Simulation summary

Zn₂HgBeS₄ (space group No. 121) was studied in PBEsol, where its volume equals 19 Å³ per atom.
Holes in CaCl2 (space group P42/mnm) was studied in HSE06+SOC, where its highest power factor over relaxation time (300 K) equals 5.5 ×10¹⁰ W/(m K² s), its highest power factor over relaxation time (600 K) equals 18 ×10¹⁰ W/(m K² s) and its highest power factor over relaxation time (900 K) equals 31 ×10¹⁰ W/(m K² s).
Within HSE06, RhPtAl<sub>2</sub> (space group I4/mmm) (remark: doubtful: it includes the strain energy of another functional's geometry) is found to have a formation energy of -1.2 eV per atom.
a V gate electrode on a-SiO<sub>2</sub> was studied in r2SCAN with HSE06 band edges (remark: a learned potential made the glass; doubtful), where its hole barrier equals 5.305 eV.
Cu<sub>3</sub>Ga (space group Pm-3m) was studied in r2SCAN, where its unscreened plasma energy of free electrons equals 8.96 eV, its lowest plasmon equals 15.53 eV, its plasmonic quality −ε1/ε2 at 633 nm equals 0.75, its sunlight absorbed by an opaque piece equals 21 %, its daylight through a 10 nm film equals 29 % and its mean interband ε2 from 800 to 2500 nm equals 11.
Within r2SCAN, Ni<sub>3</sub>Pt<sub>7</sub>Cu<sub>2</sub> (space group Fmmm) is found to have a magnetisation of 0.31 T and a spin polarisation at Fermi level of -35 %.
Within PBEsol, NaCrSe<sub>2</sub> (space group P-3m1) (pressure: 3 GPa) is found to have a volume of 19 Å³ per atom. Experimentally, NaCrSe2 (R-3m) at ambient pressure has a volume of 20.34 Å³/atom (4 K, diffraction).
Ca<sub>5</sub>In<sub>4</sub>Ga (space group P4/mmm) was studied in r2SCAN, where its bulk modulus equals 38 GPa.
Cs<sub>4</sub>CaHg<sub>3</sub>F<sub>12</sub> (space group Im-3m) was studied in r2SCAN, where its electron effective mass equals 0.54 electron masses.
ZnCo<sub>2</sub>SbO<sub>6</sub> (space group P1) (T = 600 K) was studied in r2SCAN+U, where its lattice thermal conductivity equals 3.1 W/(m K), its isotopically pure lattice thermal conductivity equals 3.1 W/(m K), its lattice thermal conductivity in 100 nm grains equals 2.5 W/(m K), its lattice thermal diffusivity equals 0.85 mm²/s, its isochoric heat capacity equals 3.62 MJ/(m³ K) and its heat capacity weighted anharmonic linewidth percent of frequency equals 4.5.
Within r2SCAN, Ba2CrNpS6 (space group C2/m) is found to have an energy above hull of 61 meV/atom, a cohesive energy of 4.76 eV/atom, a density of 5.20 g/cm³ and a formation energy with spin-orbit coupling of -1.804 eV/atom.
Within PBEsol+D3(BJ), Cs2AsP2 (space group C2/m) is found to have a hole mass (harmonic mean over directions) of 0.579 m_e.